Simulation summary

compound & symmetry & case & expt. & method & result \\
\hline
orthorhombic Hf2Ti2Mn3Ir & Pmmm, no. 47 & - & - & PBEsol+DMFT & Sommerfeld coefficient 23.064 mJ/(mol K²) \\
orthorhombic Pt3Ni2Al(010) surface & Cmmm, no. 65 & 5.8 Å thick layer & - & PBEsol+DMFT & Sommerfeld coefficient 55.812 mJ/(mol K²) \\
trigonal SrZn2N2 & P-3m1, no. 164 & - & - & r²SCAN, harmonic & upper-to-lower edge frequency ratio of the lowest phonon band gap (r2SCAN, 1 if no gap) 1.21; zero-point energy (r2SCAN) 48.9 meV per atom; S_vib(298 K, r2SCAN) 124.5 J/(mol K) \\
monoclinic La2PtGa2 & C2/m, no. 12 & - & - & DFT-r2SCAN & distance to the convex hull 78 meV per atom; cohesive energy E_c 4.77 eV atom⁻¹; density of states at the Fermi level 0.72 per eV per atom; band value of the electronic specific heat coefficient 8.45 mJ/(mol K²); ρ 8.10 g/cm^3; SOC-corrected formation energy -0.917 eV atom⁻¹ \\
hexagonal SrRuO3 & P63mc, no. 186 & pressure: 10 GPa & SrRuO3 (Pnma): Sommerfeld coefficient = 30 mJ/(mol K²) (from 1 to 7 K, by relaxation calorimetry, on a polycrystal) & PBEsol+DMFT & Sommerfeld coefficient 19.495 mJ/(mol K²) \\
tetragonal K2TlAgCl5 & P4/mmm, no. 123 & - & - & r²SCAN+rVV10 & distance to the convex hull 70 meV per atom; cohesive energy E_c 3.02 eV atom⁻¹; density of states at the Fermi level 0.22 per eV per atom; band value of the electronic specific heat coefficient 4.77 mJ/(mol K²); ρ 3.59 g/cm^3; SOC-corrected formation energy -1.454 eV atom⁻¹ \\
tetragonal YCoIn5 & P4/mmm, no. 123 & - & - & DFT-r2SCAN & distance to the convex hull 1 meV per atom; cohesive energy E_c 3.28 eV atom⁻¹; density of states at the Fermi level 0.32 per eV per atom; band value of the electronic specific heat coefficient 5.18 mJ/(mol K²); ρ 7.79 g/cm^3 \\
orthorhombic Ba2Mg5Ag3 & Ibam, no. 72 & - & - & DFT-r2SCAN & distance to the convex hull 65 meV per atom; cohesive energy E_c 2.26 eV atom⁻¹; density of states at the Fermi level 0.65 per eV per atom; band value of the electronic specific heat coefficient 15.3 mJ/(mol K²); ρ 4.25 g/cm^3 \\
hexagonal ZrMnP & P-62m, no. 189 & - & - & DFT-r2SCAN & distance to the convex hull 30 meV per atom; cohesive energy E_c 5.17 eV atom⁻¹; density of states at the Fermi level 0.49 per eV per atom; band value of the electronic specific heat coefficient 3.48 mJ/(mol K²); ρ 6.41 g/cm^3 \\
hexagonal La5Pb3Se & P63/mcm, no. 193 & - & - & DFT-r2SCAN & distance to the convex hull 0.0 meV per atom; cohesive energy E_c 4.58 eV atom⁻¹; density of states at the Fermi level 0.47 per eV per atom; band value of the electronic specific heat coefficient 9.99 mJ/(mol K²); ρ 7.83 g/cm^3; SOC-corrected formation energy -1.194 eV atom⁻¹ \\
trigonal Li2EuSiO4 & P3121, no. 152 & - & - & DFT-r2SCAN & heat capacity at 50 K and constant volume 18.4 J/(mol K); heat capacity at 100 K and constant volume 51.2 J/(mol K); heat capacity at 200 K and constant volume 107.2 J/(mol K); heat capacity at 298 K and constant volume 140.0 J/(mol K); heat capacity at 600 K and constant volume 179.2 J/(mol K); heat capacity at 1000 K and constant volume 192.0 J/(mol K) \\
Pd4AuSn & C2/m & - & - & DFT-r2SCAN & distance to the convex hull 42 meV per atom; cohesive energy E_c 4.19 eV atom⁻¹; density of states at the Fermi level 0.38 per eV per atom; band value of the electronic specific heat coefficient 5.34 mJ/(mol K²); ρ 12.76 g/cm^3; SOC-corrected formation energy -0.339 eV atom⁻¹ \\